According to r²SCAN, Sr2CuZnGa2 (space group Ibam) (remark: metallic, and in good metals electrons carry most of the heat) has a bulk-to-shear modulus ratio of 1.65, a longitudinal sound velocity of 3.79 km/s, a transverse speed of sound of 2.20 km/s, an average elastic wave velocity v_m of 2.44 km/s, a T_D of 252 K and a κ_min of 0.55 W/m-K. At the r²SCAN level, CaCl2-type platinum dioxide shows a Pt a-axis RMS displacement at 298 K of 0.046 angstrom, a root-mean-square displacement of platinum atoms along b at 298 K of 0.046 angstrom, a √⟨u_c²⟩ of Pt at 298 K of 0.042 angstrom, an O a-axis RMS displacement at 298 K of 0.069 angstrom, a root-mean-square displacement of oxygen atoms along b at 298 K of 0.069 angstrom and a √⟨u_c²⟩ of O at 298 K of 0.057 angstrom. At the r²SCAN level, Rh5Be6Zn (space group Immm) shows an EFG V_zz (Zn) of -3.32 ×10²¹ V/m², a η_Q(Zn) of 0.95, a magnitude of C_Q(Zn) of 9.81 MHz and a highest NQR transition frequency for Zn of 2.62 MHz. At the r²SCAN level, SrPt2In5 (space group Immm, orthorhombic) shows a width of the hyperbolic region of 0.00 eV and a ⟨ε_2^inter⟩ (800–2500 nm) of 35. According to r²SCAN, RaAl2As2O7 (space group R32, rhombohedral) has an E_f of -2.53 eV/atom. According to r²SCAN, Ba5Sb2O2 (space group P4/mmm, tetragonal) has a computed E_g of 0.64 eV. According to r²SCAN, EuAsO2I (space group P2_1/m, monoclinic) has a Eu 5d PDOS per atom integrated over occupied states of 0.9, an occupied Eu 5d band centre relative to the VBM of -5.08 eV, a Eu 4f PDOS per atom integrated over occupied states of 6.9, an occupied Eu 4f band centre relative to the VBM of -0.14 eV, an As 4s PDOS per atom integrated over occupied states of 1.4 and an occupied As 4s band centre relative to the VBM of -10.32 eV. According to r²SCAN+rVV10, La2SnAs (space group Cmcm, orthorhombic) has an Im ε_inter at ħω = 0.5 eV of 17, an Im ε_inter at ħω = 0.75 eV of 14, an Im ε_inter at ħω = 1 eV of 14, an Im ε_inter at ħω = 1.25 eV of 15, an Im ε_inter at ħω = 1.5 eV of 8.2 and an Im ε_inter at ħω = 2 eV of 11. According to HSE, RbK3Na2Br6 (space group C2/m) has a computed minimum direct energy gap of 5.45 eV, a computed band gap in the presence of spin-orbit coupling of 5.28 eV and a computed lowest direct bandgap including spin-orbit interaction of 5.28 eV. At the r²SCAN level, yavapaiite-type BaSn(PO4)2 shows a P 3p PDOS per atom integrated over occupied states of 1.1, an occupied P 3p band centre relative to the VBM of -4.82 eV, an O 2p PDOS per atom integrated over occupied states of 5.1 and an occupied O 2p band centre relative to the VBM of -2.58 eV. As measured, GaS (P63/mmc) has a C11 of 157 GPa (β, single crystal, Brillouin scattering), a C12 of 33.4 GPa (Brillouin scattering by Polian et al.), a C13 of 15 GPa (295 K, ultrasound), a C33 of 35.8 GPa (β, single crystal, Brillouin scattering), a C44 of 9.96 GPa and a C66 of 44.3 GPa (Brillouin scattering by Polian et al.). At the revPBE level, beta-gallium(II) sulfide (space group P6_3/mmc, hexagonal) (remark: it relaxed far from the starting structure; from a calculation that gave no moduli) shows a C11 of 75.5 GPa, a C12 of 16.8 GPa, a C13 of 0.1 GPa, a C33 of 0.4 GPa, a C44 of 0.1 GPa and a C66 of 29.4 GPa. At the r²SCAN level, the (10-3) face of Hf2Ti3BN4 (space group C2/m, monoclinic) shows a work function φ of 2.96 eV. At the r²SCAN level, Sr2MgIn3Sn4 (space group P-4m2, tetragonal) shows an In 5s PDOS per atom integrated over occupied states of 1.2, an indium 5s band centre (filled states only, Fermi level at zero) of -6.11 eV, an In 5p PDOS per atom integrated over occupied states of 2.2, an indium 5p band centre (filled states only, Fermi level at zero) of -3.75 eV, a Sn 5s PDOS per atom integrated over occupied states of 1.5 and a tin 5s band centre (filled states only, Fermi level at zero) of -7.42 eV. At the r²SCAN level, WIr2Pt (space group Ama2, orthorhombic) shows a V/N of 14.7 A^3/atom. According to r²SCAN+rVV10 with HSE06 band edges, a Tb_W center in 3R-tungsten diselenide (Δμ at the growth limit of lowest defect ΔH_f) (remark: further charges may be stable) has an E_form at the VBM (q = +2) of 4.59 eV, an E_form at the VBM (q = 0) of 3.65 eV and an E_form at the VBM (q = -1) of 3.91 eV. According to rVV10, manganese aluminum (MnAl) (space group P4/mmm, tetragonal) (at a pressure of 10 GPa) has a V/N of 12.1 A^3/atom.